Within DFT-PBEsol, MgZnSSe [Pmm2] (+2.4% biaxial strain in the (010) plane) is found to have an average volume per atom of 23.0 Å³/atom.
Within DFT-r2SCAN, HfNb₃GaC₃ [P3m1] is found to have an average volume per atom of 13.1 Å³/atom.
Li₃VS₄ [I-42m] was studied in TASK, where its computed E_g^dir − E_g (TASK) equals 0.17 eV.
zincblende AlP (+2.4% uniaxial strain along [001], other dimensions held) was studied in r2SCAN+D4, where its conduction-band effective mass equals 0.33 mₑ.
HgTaO₃ [P-31m] was studied in r2SCAN+D4, where its magnetization M equals 0.00 μ_B/atom.
Within DFT-r2SCAN, SiGe₇ [Amm2] is found to have a computed bandgap energy of 0.46 eV.
CrIr2O6 [P42/mnm] was studied in r2SCAN+U, where its max. atomic moment equals 2.26 μ_B, its net magnetization equals 0.00 T, its magnitude of the spin polarisation of the Fermi-level density of states equals 0.0 % and its E(lowest non-FM order) − E(FM) equals -41.8 meV per magnetic atom.
tetragonal SrNbO₃ was studied in PBEsol, Reuss's bound at 300 K, where its PBEsol Reuss bulk modulus K_R at 300 K equals 169 GPa.
Within RPBE, CsCl-type RhAl is found to have a polarization-averaged intraband plasma energy of 4.780 eV and an orientationally averaged ρλ figure of merit of 17.36 10⁻¹⁶ Ω m².
cubic BaCl₂ [Fm-3m] was studied in HSE06@PBE, where its computed bandgap energy equals 6.94 eV.
Within DFT-r2SCAN, CaPtO₂ [P4/mmm] is found to have a magnetization M of 0.00 μ_B/atom.
Within DFT-r2SCAN, LiMn2AsS [P4mm] is found to have a max. atomic moment of 3.82 μ_B, a net magnetization of 0.00 T and an E(lowest non-FM order) − E(FM) of -521 meV per magnetic atom.
Within r2SCAN+U+rVV10, K2NiMnCl6 [P21/c] is found to have a magnetization M of 0.00 μ_B/atom.
Li₄PdH₄ [Cmcm] was studied in DFT-r2SCAN, where its computed smallest direct band-gap energy E_g,dir equals 1.70 eV.
hexagonal La₂O₃ [P-3m1] was studied in DFT-r2SCAN, where its volumetric mass density equals 6.59 g/cm³ and its cohesive energy (E_coh) equals 6.95 eV per atom. As measured, it has a density of 6560 kg/m³ and a cohesive energy of 7.052 eV per atom (heats of formation).
Within DFT-r2SCAN, MgZnO₂ [P4/mmm] is found to have an average volume per atom of 9.5 Å³/atom.
Within DFT-r2SCAN, Bi₂TiO₅ [Cmc2₁] is found to have a volumetric mass density of 7.30 g/cm³, a signed distance to the hull of all other phases (positive above) of 13 meV per atom and a cohesive energy (E_coh) of 5.00 eV per atom.
Within rSCAN, perovskite CsCdF₃ is found to have an average volume per atom of 17.8 Å³/atom.
Within PET-OMat-S (machine-learned potential), Hf2Li [I4/mmm] is found to have a bulk modulus B of 42 GPa.
Within MACE-MPA-0 (machine-learned potential), AlGa₂ [Fm-3m] is found to have an average volume per atom of 20.3 Å³/atom.
Within DFT-PBEsol, Ir (+3.6% uniaxial strain along [001]) is found to have a density of states within about 0.2 eV of the Fermi energy of 0.934 states/eV per atom, a mean carrier speed at the Fermi energy of 7.792 10⁵ m/s, a polarization-averaged intraband plasma energy of 10.53 eV, an intraband plasma energy for polarisation parallel to the basal plane of 10.44 eV, a Drude plasma energy ħω_p along the c axis of 10.70 eV and an orientationally averaged ρλ figure of merit of 3.721 10⁻¹⁶ Ω m². Experiment gives Ir (Fm-3m) a product of resistivity and mean free path of 3.8 10⁻¹⁶ Ω m² (film, 295 K, by Fuchs' model, Fuchs-Sondheimer fit of resistivity against thickness).
Within DFT-r2SCAN, FrRb₂GeF₇ [P4/mbm] is found to have an average volume per atom of 18.3 Å³/atom.
Within r2SCAN+D4, IrAsTe [P213] is found to have an E_f of -0.53 eV per atom.
SrAg₄As₂ [R-3m] was studied in DFT-r2SCAN, where its E_f equals -0.38 eV per atom.
TlBa₂BiO₆ [Fm-3m] (wavelength: 633, thickness: 200) was studied in DFT-PBEsol, where its chroma √(a*² + b*²) equals 0.00, its total solar absorptance of a smooth, flat surface equals 82 %, its T_vis (daylight, 200 nm thick film) equals 7 %, its width of the hyperbolic energy window equals 0.00 eV and its reflectance difference between polarizations at 633 nm equals 0 points.
Within DFT-PBE, RhO(OH) [Pmn21] is found to have an average volume per atom of 8.4 Å³/atom.
Within LAK, Ge on the Al site in C15 CaAl₂ (1 in 16) is found to have a density of states within about 0.4 eV of the Fermi energy of 0.435 states/eV per atom.
CaMgGe [Pnma] was studied in DFT-r2SCAN, where its average volume per atom equals 23.1 Å³/atom.
half-Heusler TiPtSn [F-43m] was studied in DFT-PBEsol, where its average volume per atom equals 19.4 Å³/atom. When TiPtSn (F-43m) is measured, the volume is 19.48 Å³/atom (diffraction).
the Hf₂Ti₂CN (010) surface [Cmmm] (15.3 Å film) was studied in SevenNet-l3i5 (machine-learned potential), where its γ_surf equals 1.62 J m-2.
HfSiC2 [P3m1] was studied in PET-OMAD-S (machine-learned potential), where its bulk modulus B equals 169 GPa.
alpha-GeTe (+1% biaxial strain in the (0001) plane) was studied in DFT-PBEsol, where its C33 equals 55.66 GPa, its C44 equals 33.76 GPa, its energy difference ΔE with respect to the unstrained lattice equals 1.605 meV per atom, its mean in-plane stress σ_∥ (positive = tensile) equals 0.971 GPa, its polycrystalline Poisson's ratio ν (Hill average) equals 0.211 and its longitudinal wave velocity of the polycrystalline aggregate equals 3.625 km s⁻¹. Measurements on unstrained GeTe (rhombohedral, R3m) find a Poisson's ratio of 0.25 (ceramic, 300 K, derived from ultrasonic sound velocities) and a longitudinal speed of sound of 3.384 km/s (ceramic, 300 K, ultrasonic flaw detector).